Calculated properties

According to r2SCAN shifted to the HSE06 gap, Sm3AuO6 in P-1, no. 2 (remark: 4f levels left out) has an onset of direct absorption at 1 per μm of 3.70 eV, a theoretical onset above band gap of 0.21 eV, an onset of direct absorption at 10 per μm of 4.22 eV, a direct absorption at 589 nm of 0.00 per μm and an efficiency of an ideal solar cell 0.5 μm thick by direct absorption of 0.7 %.
According to r2SCAN, Au7GaBi2 in P-4m2 has a colour CIELAB (L*) of 85, a colour CIELAB (a*) of 0.00, a colour CIELAB (b*) of 4 and a colour CIELAB (C*) of 4.
According to r2SCAN, YRhCu2 in I4/mmm, no. 139 has a formation energy of -0.34 eV per atom.
According to r2SCAN with HSE06 band edges, a B-on-S antisite (B_S) in SrB2S4 in P21/c, no. 14 (4e site (0.47, 0.2, 0.06)) (remark: further charges may be stable) has a zero phonon line (hole capture at charge -1) of 2.13 eV, a relaxation energy (hole capture at charge -1) of 0.54 eV, a mean phonon energy (hole capture at charge -1) of 57 meV, a classical barrier to nonradiative capture (hole capture at charge -1) of 1.19 eV, an emission peak if radiative (hole capture at charge -1) of 1.60 eV and an emission width at 300 K (hole capture at charge -1) of 0.46 eV.
According to rev-vdW-DF2, ZnSbAs in P3m1, no. 156 has a volume of 22.7 Å³ per atom.
At the r2SCAN and r2SCAN+rVV10 level, MgCdTe2 in P3m1 shows an electronic permittivity of 7.72, a refractive index of 2.78, a birefringence of 0.147, a reflectance below the gap of 0.222, an electronic polarisability of 20.4 Å³ per formula unit and a highest polar longitudinal frequency of 260 cm-1.
At the r2SCAN level, Sc2Rh5AuB2 in P4/mbm, no. 127 shows a nearest neighbours (Rh–B) of 2.16 Å, a nearest neighbours (Sc–B) of 2.65 Å and a nearest neighbours (Rh–Au) of 2.71 Å.
According to r2SCAN, La2Ag6Al9 in P6/mmm, no. 191 has a states at the Fermi level per eV per atom of its element (La 5d) of 0.52, a states at the Fermi level per eV per atom of its element (La 4f) of 0.078, a states at the Fermi level per eV per atom of its element (Ag 4d) of 0.046 and a states at the Fermi level per eV per atom of its element (Al 3p) of 0.29.
At the HSE06 level, V substituting for Nb in K2TaNbO6 in I4mm (1 in 4) (remark: doubtful: the cells may differ in a second way, such as a distortion that only some of them made, so their differences needn't come from the stated change) shows a theoretical widest gap near the Fermi level of 3.219 eV and a theoretical gap between filled and empty levels of 3.219 eV. When undoped KTa0.5Nb0.5O3 (alloy) is measured, the band gap is 3.6 eV.
According to PET-MAD-S 1.6 (machine-learned potential), HfTa2Si2 in P4/mbm has an elastic constant C44 of 108.8 GPa, a Poisson's ratio (Hill average) of 0.220, a longitudinal speed of sound in a polycrystal of 5.096 km/s, a transverse speed of sound in a polycrystal of 3.055 km/s and an elastic Debye temperature of 397.4 K.
At the r2SCAN level, Zr2Zn in Cmcm, no. 63 shows a width of hyperbolic range of 0.00 eV and a mean interband ε2 from 800 to 2500 nm of 49.
At the r2SCAN+U level, C-type cerous oxide shows a gap slope with pressure of -31.9 meV/GPa, a theoretical gap slope with log volume of 3.89 eV, a theoretical least direct gap slope with log volume of 3.85 eV, a log moment slope with log volume of 0.06 and a hydrostatic bulk modulus of 122 GPa. Experiment gives Ce2O3 (P-3m1) a bulk modulus of 111 GPa (powder, high-pressure X-ray diffraction).